tetragonal caesium superoxide [I4/mmm] by PET-OMat (a learned potential that was trained on PBE), at its own relaxed structure and not DFT's => V/N 24.8 A^3/atom; vs expt.: volume 24.55 Å³/atom (diffraction)
In5CN4 [I4/m] by PET-OMAD-S (machine-learned potential) (remark: without LO-TO splitting) => ω_max(Γ) 494 1/cm